First-principles data

Task: estimate the B3PW91 result for α-NiMoO4 [C2/m] ((100) in-plane biaxial strain of +1.6%).
Answer: max. atomic spin moment ms 1.706 Bohr magnetons
When unstrained NiMoO4 (C2/m) is measured, the ordered moment is 1.62 μB (for Ni, 1.5 K, neutron powder diffraction).

Q: What does PBEsol+SOC give for tetragonal UPtGa5 [P4/mmm] (remark: doubtful)?
A: The max. atomic spin moment ms is 0.484 Bohr magnetons.
Experiment gives it an ordered moment of 0.24 μB (for U, neutron diffraction).

Q: What does r²SCAN give for monoclinic RbCr5S8 [C2/m] (+1.5% (001) biaxial strain, out-of-plane dimension fixed)?
A: The max. atomic spin moment ms is 3.098 Bohr magnetons, the energy relative to the unstrained structure is 4.235 meV atom⁻¹ and the avg. in-plane stress (+ = tension) is 2.400 GPa.

Q: What does HSE give for trigonal RbCrVCl6 [P-31m] (remark: doubtful: the run may have ended in a false, metastable or unconverged electronic or spin state)?
A: The max. atomic spin moment ms is 3.157 Bohr magnetons.

Q: What does r²SCAN give for trigonal AgCuF6 [P312] (+3.6% shear deformation between [11-20] and [1-100])?
A: The max. atomic spin moment ms is 1.058 Bohr magnetons, the energy relative to the unstrained structure is 1.376 meV atom⁻¹ and the tangential stress is 1.026 GPa.

Task: estimate the BEEF-vdW result for monoclinic Sr2CoB2O6 [C2/m] ((001) in-plane biaxial strain of -1.5%).
Answer: max. atomic spin moment ms 2.613 Bohr magnetons

Task: estimate the r2SCAN+rVV10 result for monoclinic Mn3ZnS2Te2 [Pm] (+3.6% shear deformation between [001] and [010]).
Answer: max. atomic spin moment ms 4.430 Bohr magnetons

Task: estimate the r2SCAN+D3(BJ) result for a neutral selenium vacancy in trigonal HfZr2S4Se2 [P-3m1] (63-atom simulation cell).
Answer: max. atomic spin moment ms 0.214 Bohr magnetons

Task: estimate the HSE result for tetragonal CsKVF2Br4 [I-4m2] (in the CsRbVF2Br4 lattice).
Answer: max. atomic spin moment ms 1.006 Bohr magnetons

Task: estimate the HISS result for the (10-10) surface plane of trigonal TaCrN [P31m] (8.7 Å thin film).
Answer: max. atomic spin moment ms 2.925 Bohr magnetons

Q: What does MS0 give for TlFeH6 [R-3] (remark: not the ground state)?
A: The max. atomic spin moment ms is 1.063 Bohr magnetons.

Task: estimate the r2SCAN+rVV10 result for rhombohedral MgMnC2O6 [R-3] (-1.5% (10-10) biaxial strain, out-of-plane dimension fixed).
Answer: max. atomic spin moment ms 4.435 Bohr magnetons

Task: estimate the M06-SX result for orthorhombic IrPdO4 [Cmmm] ((001) in-plane biaxial strain of +2.25%).
Answer: max. atomic spin moment ms 0.758 Bohr magnetons

Task: estimate the r2SCAN+D3(BJ)+SOC result for orthorhombic CuF2 [Cmce] (in the AuF2 lattice).
Answer: max. atomic spin moment ms 0.787 Bohr magnetons and largest absolute orbital contribution to an atom's magnetic moment 0.106 Bohr magnetons
In experiments on CuF2 (P21/c), the ordered moment is 0.75 μB (for Cu, at 1.9 K, by neutron diffraction, on a powder).

Q: What does GGA-PBEsol give for BaCaMnO4 [I4mm] (+1.5% uniaxial strain along [001])?
A: The max. atomic spin moment ms is 2.359 Bohr magnetons, the energy relative to the unstrained structure is 0.822 meV atom⁻¹ and the uniaxial normal stress (compression negative) is 1.295 GPa.

Q: What does TASK give for rhombohedral NaTbO2 [R-3m]?
A: The max. atomic spin moment ms is 5.841 Bohr magnetons.